Calculated properties

crystal  symmetry  case  functional  remark  result  experimental value
TiS  P-6m2  -  DFT-r2SCAN  -  elastic constant C$_{11}$ 243 GPa; elastic constant C$_{12}$ 87.9 GPa; elastic constant C$_{13}$ 87.6 GPa; elastic constant C$_{33}$ 350 GPa; elastic constant C$_{44}$ 144 GPa  -
Ti-Mn-Pt compound Ti$_{5}$MnPt$_{6}$  Immm, no. 71  -  DFT-r2SCAN  -  total magnetic moment per atom 0.05 μB per atom  -
Sc-Ti-Ni compound Sc$_{3}$TiNi$_{4}$  P4/mmm, no. 123  -  DFT-r2SCAN  -  computed energy gap 0.00 eV  -
Mo3CrRh4  I4/mmm  -  r2SCAN + SOC  -  magnetic anisotropy constant K -0.49 MJ/m³; E$_{MCA}$ -0.35 meV per magnetic atom  -
Sc-Ru-Sn compound Sc$_{6}$Ru$_{5}$Sn  Immm, no. 71  -  DFT-r2SCAN  -  heat of formation -0.63 eV per atom  -
Ge$_{2}$B$_{2}$O$_{5}$  P1, no. 1  temperature: 300 K  DFT-r2SCAN  -  κ$_{L}$ along a 2.4 W/m·K; κ$_{lat}$ (b axis) 1.9 W/m·K; κ$_{L}$,c 3.8 W/m·K  -
Fe(SeO4)F  C2/c  -  r2SCAN+U  -  heat of formation -1.34 eV per atom  -
CaSnO$_{3}$ (calcium metastannate)  Pnma, no. 62  point defect V$_{O}$, crystallographic site 8d, x/a = 0.2, y/b = 0.55, z/c = 0.7  r2SCAN with HSE06 band edges  -  zero-phonon line energy E$_{ZPL}$ for capture of a hole by the defect with charge +1 2.86 eV; Franck–Condon relaxation energy on hole trapping by the +1 charge state 1.07 eV; average phonon energy ⟨ħω⟩ for hole trapping at a defect of charge +1 47 meV; lower bound on the Huang–Rhys factor S for hole capture in charge state +1 22.6; classical activation energy for non-radiative capture of a hole by the defect with charge +1 0.75 eV; vertical emission energy for radiative hole capture by the +1 state 1.79 eV  -
Gd$_{2}$YN$_{3}$ (gadolinium yttrium nitride)  P-3m1, no. 164  -  DFT-HSE06  -  computed E$_{g}$^dir 0.79 eV  -
Ba-Au-Zn compound BaAuZn  P-6m2, no. 187  -  DFT-r2SCAN  -  absorption cross section per unit volume of a small sphere in water from 400 to 700 nm 31 μm²/μm³; absorption cross section per unit volume of a small sphere in water from 700 to 1350 nm 7.5 μm²/μm³  -
O1-lithium titanium disulfide  -  -  DFT-r2SCAN  -  μ_Ti 0.67 Bohr magnetons  -
Cs2USb2S6  C2/m  -  r2SCAN+rVV10  -  average partial charge on cesium by Bader partitioning 0.83 e; average partial charge on uranium by Bader partitioning 2.17 e; average partial charge on antimony by Bader partitioning 0.82 e; average partial charge on sulfur by Bader partitioning -0.91 e  -
amorphous Ga0.7Ta0.3O1.8 on GaN  -  -  r2SCAN with hybrid band edges  a learned potential made the glass; this method failed a lab check: barrier for electrons  ΔE$_{c}$ (Ga$_{0.7}$Ta$_{0.3}$O$_{1.8}$ relative to GaN) 1.284 eV  -
Rb2Cd2TeO6  C2/m  -  r2SCAN + SOC  -  magnitude of the valence-band spin splitting 0.00 meV; spin-splitting coefficient α$_{VB}$ 0.00 eV Å; CB spin splitting 0.00 meV; conduction-band spin-splitting coefficient α 0.00 eV Å  -
MgMn$_{3}$Rh$_{3}$P$_{4}$ (magnesium manganese rhodium phosphide)  P-6m2, no. 187  -  DFT-r2SCAN  -  total magnetic moment per atom 0.00 μB per atom  -
BaH$_{4}$O$_{2}$Br$_{2}$  C2/m, no. 12  -  DFT-PBEsol  -  heat of formation -1.50 eV per atom  BaH4O2Br2 (C2/c): formation enthalpy -1365.2 kJ/mol (298 K)
Sc-Ni-Rh-Ga compound Sc$_{4}$NiRh$_{2}$Ga  R-3m, no. 166  -  DFT-r2SCAN  -  electric field gradient V$_{zz}$ at Ni 0.60 ×10²¹ V/m²; η of the EFG at Ni 0.00; Ni quadrupolar coupling constant C$_{Q}$ (absolute value) 2.34 MHz; highest pure quadrupole resonance frequency of nickel 1.17 MHz; electric field gradient V$_{zz}$ at Rh -0.27 ×10²¹ V/m²; η of the EFG at Rh 0.00  -
TlS2AtO8  C2/m  -  r2SCAN shifted to the HSE06 gap  -  photon energy at which the direct absorption coefficient reaches 1 μm⁻¹ 4.31 eV; computed optical absorption onset relative to E$_{g}$ 0.40 eV; photon energy at which the direct absorption coefficient reaches 10 μm⁻¹ 4.67 eV; direct absorption coefficient at 589 nm 0.00 per μm; maximum theoretical PV efficiency for a 0.5-micrometer-thick absorber (direct absorption only) 0.0 %  -
Ti$_{2}$WSi$_{6}$ (titanium tungsten silicide)  C222, no. 21  -  rSCAN  -  density of states N(E) averaged over approximately E$_{F}$ ± 0.2 eV 0.261 states/eV per atom  -
Na$_{4}$NiPd$_{3}$O$_{8}$ (sodium nickel palladium oxide)  C2/m, no. 12  -  r2SCAN+U shifted to the HSE06 gap  -  refractive index n at 21° from [100] (λ = 589 nm) 2.21; RI at 589 nm (along b) 2.66; RI at 589 nm (53° from the c axis) 3.09  -
Sr-Zn-Ga compound SrZnGa$_{4}$  P6/mmm, no. 191  -  HISS  -  frequency of the lowest Γ-point optical mode (negative values denote imaginary frequencies) 38.15 cm^-1  -
Tm6UO12  R-3  Tm on U's site  r2SCAN with HSE06 band edges  further charges may be stable  PL FWHM (300 K, electron capture, initial charge -2) 0.60 eV  -
P (elemental phosphorus)  Pm-3m, no. 221  -  HSE06+D3(BJ)  -  V/N 13.4 Å³/atom  P (Cmce): volume 19.03 Å³/atom (293 K, diffraction)
Na3US4  #65  -  DFT-r2SCAN  -  average partial charge on sodium by Bader partitioning 0.86 e; average partial charge on uranium by Bader partitioning 2.18 e; average partial charge on sulfur by Bader partitioning -1.19 e  -
Mg-Zr-Ni-Bi compound MgZrNi$_{2}$Bi$_{2}$  I-42d, no. 122  (001)-oriented surface, top layer a half layer of Ni, then MgZrBi$_{2}$, from the bulk band edges  DFT-HSE06  -  surface ionization energy 3.70 eV  -
Al$_{2}$PbBr$_{6}$ (aluminum lead bromide)  R3, no. 146  in the Ga$_{2}$PbBr$_{6}$ lattice  DFT (LDA)  without LO-TO splitting  maximum zone-center phonon frequency (no LO-TO splitting) 480 cm^-1  -
CuCo$_{4}$GaS$_{8}$ (copper cobalt gallium sulfide)  F-43m, no. 216  temperature: 600 K  DFT-r2SCAN  -  phonon frequency below which 50% of the heat is carried 67 cm^-1; phonon frequency below which 90% of the heat is carried 163 cm^-1  -
Mg-Zn-Ga-Al compound MgZnGaAl$_{2}$  I4mm, no. 107  -  PET-OMAD-S (machine-learned potential)  -  incompressibility 63 GPa  -
AgGaSeS  Cc, no. 9  -  DFT-r2SCAN  -  ω$_{LO}$,max 374 cm^-1  -
MnFeCoNi  I-4m2  at 3 GPa  DFT-PBEsol  -  total magnetic moment per atom 0.98 μB per atom  MnFeCoNi (fcc, Fm-3m) at ambient pressure: saturation moment per atom 0.19 μB (as-cast, not at 0 K)
Ni-Rh-Zn compound NiRh$_{5}$Zn$_{4}$  P4/mmm, no. 123  -  DFT-r2SCAN  -  modulus of rigidity (G) 81.2 GPa; elastic modulus 214 GPa; Poisson ratio (ν) 0.32; density ρ 10.5 g/cm3; bulk modulus 200 GPa; universal anisotropic index 1.3  -
GdTa$_{0.625}$Nb$_{0.375}$O$_{4}$  C2/c, no. 15  chemically disordered alloy  DFT-r2SCAN  -  mean separation between nearest-neighbor tantalum and oxygen atoms 1.90 Å; mean separation between nearest-neighbor niobium and oxygen atoms 1.89 Å  -